First-principles data

compound	space group	system	functional	result	experimental value
TlBi3F10	Fm-3m	-	r²SCAN	molar heat capacity at constant volume at 50 K 104 J/(mol K); molar heat capacity at constant volume at 100 K 209 J/(mol K); molar heat capacity at constant volume at 200 K 295 J/(mol K); molar heat capacity at constant volume at 298 K 322 J/(mol K); molar heat capacity at constant volume at 600 K 342 J/(mol K); molar heat capacity at constant volume at 1000 K 347 J/(mol K)	-
CrOF3 (chromium oxide trifluoride)	P41, #76	-	r2SCAN+U	molar heat capacity at constant volume at 50 K 17.5 J/(mol K); molar heat capacity at constant volume at 100 K 44.0 J/(mol K); molar heat capacity at constant volume at 200 K 78.0 J/(mol K); molar heat capacity at constant volume at 298 K 95.5 J/(mol K); molar heat capacity at constant volume at 600 K 114.5 J/(mol K); molar heat capacity at constant volume at 1000 K 120.5 J/(mol K)	-
La6CoIn	C2/m	-	r²SCAN	convex hull distance ΔE_hull 85 meV/atom; cohesion energy 3.98 eV per atom; Fermi-level density of states 0.98 per eV per atom; bare Sommerfeld coefficient 18.48 mJ/(mol K²); mass density 6.33 g/cc	-
NpPN	Cmcm, #63	-	r²SCAN	convex hull distance ΔE_hull 123 meV/atom; cohesion energy 5.41 eV per atom; Fermi-level density of states 0.53 per eV per atom; bare Sommerfeld coefficient 3.72 mJ/(mol K²); mass density 9.78 g/cc; formation energy with SOC -1.244 eV per atom	-
CsZr4N5	R-3m, #166	-	r2SCAN+rVV10, harmonic	upper bound over lower bound of the lowest forbidden phonon frequency range (DFT-r2SCAN, 1 if there is none) 1.21; r2SCAN zero-point vibrational energy 59.8 meV/atom; DFT (r2SCAN) vibrational entropy at T = 298 K 210 J/(mol K)	-
Sr2Cu5Al5	Amm2, #38	-	r²SCAN	convex hull distance ΔE_hull 40 meV/atom; cohesion energy 3.70 eV per atom; Fermi-level density of states 0.33 per eV per atom; bare Sommerfeld coefficient 9.5 mJ/(mol K²); mass density 4.76 g/cc	-
ScTiCoZn	P4mm, #99	on the lattice of ScZrCoZn	PBEsol+DMFT	Sommerfeld parameter γ 12.812 mJ/(mol K²)	-
B20 iron germanide (FeGe)	P213, #198	-	r²SCAN	convex hull distance ΔE_hull 164 meV/atom; cohesion energy 4.16 eV per atom; Fermi-level density of states 0.30 per eV per atom; bare Sommerfeld coefficient 1.42 mJ/(mol K²); mass density 8.10 g/cc	Sommerfeld coefficient = 10.6 mJ/(mol K²) (at low temperatures, from the heat capacity, on single crystals)